DFT results

Ca2Cu3O6 [P2/m]; PBEsol; ΔHf -1.5 eV/atom
cubic TaCoF6 [Fm-3m, no. 225]; r²SCAN+U; ΔHf -2.9 eV/atom
orthorhombic Be2AuCu3 [C222_1, no. 20]; r²SCAN; ΔHf -0.1 eV/atom
tetragonal CuSrO2; HSE06+D3; ΔHf -1.9 eV/atom
Li8O(BO3)2 [P-1]; r²SCAN; ΔHf -2.3 eV/atom
Pb2ReO4F3 [P1]; r²SCAN+rVV10; ΔHf -2.1 eV/atom
tetragonal Ga2Ni2Ba [I4/mmm, no. 139]; r²SCAN; ΔHf -0.4 eV/atom
orthorhombic Na2OHI [Cmcm, no. 63]; PBE; ΔHf -1.3 eV/atom
monoclinic ZnCd3Te4 [C2, no. 5]; r²SCAN+rVV10; ΔHf -0.5 eV/atom
cubic KIF6 [Fm-3m, no. 225]; PBE; ΔHf -1.9 eV/atom
rhombohedral VCrO3 [R32, no. 155]; r²SCAN+U; ΔHf -2.4 eV/atom
monoclinic HfSr2O4 [P2_1/c, no. 14]; r²SCAN; ΔHf -3.4 eV/atom
L10 AuCu; r²SCAN; ΔHf -0.1 eV/atom; vs experimental value: formation enthalpy = -18 kJ/mol, or -0.0932 eV per atom (at 320 K, by liquid tin solution calorimetry)
rhombohedral LaCaH5 [R3m, no. 160]; r²SCAN; ΔHf -0.7 eV/atom
KB2PO6 [Pna21]; r²SCAN+rVV10; ΔHf -2.5 eV/atom
wurtzite BN; LDA (remark: doubtful: it includes the strain energy of another functional's geometry); ΔHf -1.6 eV/atom; vs experimental value: formation enthalpy = -1.36 eV/atom (w-BN (wurtzitic), 298 K, derived from measured w-BN to h-BN transformation enthalpy, differential scanning calorimetry)
monoclinic Sn3BrF5 [P2_1/c, no. 14]; r²SCAN; ΔHf -2.2 eV/atom
rhombohedral AgYS2 [R-3m, no. 166]; r²SCAN; ΔHf -1.5 eV/atom
orthorhombic TlPdCsP2 [Cmcm, no. 63]; r²SCAN+rVV10; ΔHf -0.4 eV/atom
trigonal Zr2CaN2 [P-3m1, no. 164]; r²SCAN; ΔHf -1.3 eV/atom
chalcopyrite ZnGeN2; r²SCANh; ΔHf -0.3 eV/atom
orthorhombic LiO3 [Imm2, no. 44]; r²SCAN; ΔHf -0.7 eV/atom
rhombohedral AlMn4Mo3 [R-3m, no. 166]; r²SCAN; ΔHf 0.0 eV/atom
orthorhombic Cu2Ag2BaS3 [Cmcm, no. 63]; r²SCAN; ΔHf -0.8 eV/atom
Li3HS [P63/mmc]; PBE; ΔHf -0.9 eV/atom
MgNiP [F-43m]; r²SCAN (remark: doubtful: it includes the strain energy of another functional's geometry); ΔHf -0.5 eV/atom
trigonal PdF2 [P-31m, no. 162]; r²SCAN; ΔHf -1.4 eV/atom; vs experimental value: PdF2 (phase not stated): formation enthalpy = -468.6 kJ/mol (298.15 K)
LiBr [P63/mmc]; r²SCAN; ΔHf -1.7 eV/atom; vs experimental value: LiBr (NaCl type, Fm-3m): formation enthalpy = -83.9 kcal/mol (298 K)
Cs2MgI2Br2 [I4/mmm]; r²SCAN+rVV10; ΔHf -1.8 eV/atom
anti-K2NiF4-type Sr4Sb2O; r²SCAN; ΔHf -1.8 eV/atom
tetragonal PbSn2SiO8 [I-4m2, no. 119]; MACE-MPA-0 (machine-learned potential); ΔHf -1.6 eV/atom
orthorhombic CoMnB [Cmcm, no. 63]; r²SCAN; ΔHf -0.3 eV/atom